Formula	Symmetry	System	experiment	Method	Remark	Result
tetragonal W2B (001) on top of mullite-type Bi2Al4O9 (001)	-	-	-	r2SCAN+rVV10 with HSE06 band edges	this method failed a lab check: a barrier's change between two metals on one substrate	E_c − E_F at the interface 1.56 eV; E_F − E_v at the interface 2.30 eV
Ga2Zn10Ca	Fmmm, No. 69	-	-	r²SCAN	-	real permittivity ε′ at 633 nm -27; imaginary part of the dielectric constant at a wavelength of 633 nm 36
β-cristobalite SiO2	I-42d, No. 122	-	SiO2 (P3121): volume 12.58 Å³/atom (diffraction)	MACE-MPA-0 (machine-learned potential)	-	volume per atom 15.8 A^3/atom
LiMnC2O6	P-1, No. 2	-	-	r2SCAN+U shifted to the HSE06 gap	-	lowest photon energy with direct absorption coefficient α_dir ≥ 1 μm⁻¹ 3.05 eV; computed absorption onset relative to the band gap 0.07 eV; lowest photon energy with direct absorption coefficient α_dir ≥ 10 μm⁻¹ 3.77 eV; α at 589 nm (direct transitions only) 0.00 per μm; maximum theoretical PV efficiency for a 0.5-micrometer-thick absorber (direct absorption only) 2.1 %
BeCdSe2	Pna2_1, No. 33	-	-	r²SCAN	-	high-frequency dielectric constant 6.08; ionic dielectric constant 3.24; index of refraction (n) 2.47; refractive index anisotropy (Δn) 0.065; below-bandgap Fresnel reflectance 0.179; clamped-ion polarisability 13.3 Å³ per formula unit
BaRh3Si2	P6/mmm	-	-	r²SCAN	-	ratio of absorption cross-section to particle volume for a small sphere suspended in water at wavelengths of 400 to 700 nm 22 μm²/μm³; ratio of absorption cross-section to particle volume for a small sphere suspended in water at wavelengths of 700 to 1350 nm 5.6 μm²/μm³
Na4RaP2	R-3m	-	-	PBEsol+SOC	doubtful: it includes the strain energy of another functional's geometry	enthalpy of formation -0.47 eV/atom
kiddcreekite WSnCu6S8	-	hole carriers	-	HSE06 + spin-orbit coupling	-	maximum PF/τ at room temperature 17 ×10¹⁰ W/(m K² s); maximum PF/τ at 600 K 46 ×10¹⁰ W/(m K² s); maximum PF/τ at 900 K 72 ×10¹⁰ W/(m K² s)
Pt3Ni2	P-1, No. 2	-	-	r²SCAN	-	mean energy for a set of vacant lattice sites 1.14 eV
Y4Ru3Au	P4/mmm	-	-	r²SCAN	-	ε_2^inter(0.5 eV) 81; ε_2^inter(0.75 eV) 48; ε_2^inter(1 eV) 33; ε_2^inter(1.25 eV) 19; ε_2^inter(1.5 eV) 21; ε_2^inter(2 eV) 12
PuLiO3	Pnma, No. 62	-	-	r2SCAN+U	-	lithium electric field gradient (V_zz) 0.23 ×10²¹ V/m²; η_Q(Li) 0.63; magnitude of the Li quadrupole coupling constant 0.219 MHz; highest zero-field quadrupole resonance frequency of the Li nuclei 0.116 MHz
CoV6Si	Pm-3, No. 200	-	-	r²SCAN	-	enthalpy of formation -0.30 eV/atom